Q: What does r2SCAN give for tetragonal Ru4Ga3Sn (P4/mmm)?
A: The modulus of rigidity is 91.5 GPa, the modulus of elasticity is 241 GPa, the Poisson's ratio is 0.31, the density is 10.7 g/cm3, the bulk modulus of elasticity is 216 GPa and the universal elastic anisotropy (AU) is 0.02.

Task: estimate the r2SCAN result for Ca2ZnSi (P21/m).
Answer: modulus of rigidity 33.1 GPa, modulus of elasticity 79.6 GPa, Poisson's ratio 0.20, density 2.92 g/cm3, bulk modulus of elasticity 43.6 GPa and universal elastic anisotropy (AU) 0.60

Q: What does r2SCAN+D4 give for 2H-tungsten(IV) selenide?
A: The modulus of rigidity is 36 GPa and the modulus of elasticity is 87 GPa.
In the lab, WSe2 (P63/mmc) shows a Young's modulus of 258.6 GPa (monolayer).

Q: What does r2SCAN give for monoclinic Tl8YBi7O16 (P2)?
A: The modulus of rigidity is 9 GPa and the modulus of elasticity is 23 GPa.

Q: What does r2SCAN give for orthorhombic Sc2HfSe4 (Cmmm)?
A: The modulus of rigidity is 45 GPa and the modulus of elasticity is 111 GPa.

Q: What does r2SCAN+U+rVV10 give for triclinic Mn3Si4O12 (P-1)?
A: The modulus of rigidity is 38 GPa and the modulus of elasticity is 97 GPa.

Q: What does r2SCAN give for La5Pt2In (I4/mcm)?
A: The modulus of rigidity is 12.7 GPa, the modulus of elasticity is 34.9 GPa, the Poisson's ratio is 0.38, the density is 8.28 g/cm3, the bulk modulus of elasticity is 47.7 GPa and the universal elastic anisotropy (AU) is 1.0.

Q: What does r2SCAN give for tetragonal Sc3Mg (P4/mmm)?
A: The modulus of rigidity is 28.6 GPa, the modulus of elasticity is 72.7 GPa, the Poisson's ratio is 0.27, the density is 2.70 g/cm3, the bulk modulus of elasticity is 52.2 GPa and the universal elastic anisotropy (AU) is 4.6.

Q: What does r2SCAN+rVV10 give for rhombohedral Hf2Te3 (R-3)?
A: The modulus of rigidity is 40 GPa and the modulus of elasticity is 100 GPa.

Q: What does r2SCAN+U give for orthorhombic K2Fe3O4 (Ibam)?
A: The modulus of rigidity is 18 GPa and the modulus of elasticity is 48 GPa.

Task: estimate the r2SCAN result for orthorhombic SrMg5Cu2 (Immm).
Answer: modulus of rigidity 20.9 GPa, modulus of elasticity 53.6 GPa, Poisson's ratio 0.28, density 3.08 g/cm3, bulk modulus of elasticity 41.2 GPa and universal elastic anisotropy (AU) 0.97

Task: estimate the r2SCAN result for monoclinic HfZrTiNi4As4 (Pm).
Answer: modulus of rigidity 74.0 GPa, modulus of elasticity 190 GPa, Poisson's ratio 0.29, density 8.35 g/cm3, bulk modulus of elasticity 148 GPa and universal elastic anisotropy (AU) 0.09

Task: estimate the r2SCAN result for orthorhombic BiBO.
Answer: modulus of rigidity 115 GPa, modulus of elasticity 274 GPa, Poisson's ratio 0.19, density 6.35 g/cm3, bulk modulus of elasticity 148 GPa and universal elastic anisotropy (AU) 0.13
In experiments on BiB3O6 (C2), the bulk modulus is 38 GPa (high-pressure powder XRD). In experiments on BiB3O6 (C2), the density is 4.8969 g/cm³ (single crystal).

Task: estimate the r2SCAN result for Ti4Sn2N (I4/mmm).
Answer: modulus of rigidity 39.9 GPa, modulus of elasticity 108 GPa, Poisson's ratio 0.35, density 6.19 g/cm3, bulk modulus of elasticity 124 GPa and universal elastic anisotropy (AU) 1.9

Task: estimate the r2SCAN result for orthorhombic MnCo2Ni5 (Fmm2).
Answer: modulus of rigidity 83.1 GPa, modulus of elasticity 219 GPa, Poisson's ratio 0.32, density 8.84 g/cm3, bulk modulus of elasticity 200 GPa and universal elastic anisotropy (AU) 0.54

Q: What does r2SCAN give for tetragonal YPaO4 (I41/amd)?
A: The modulus of rigidity is 88 GPa and the modulus of elasticity is 232 GPa.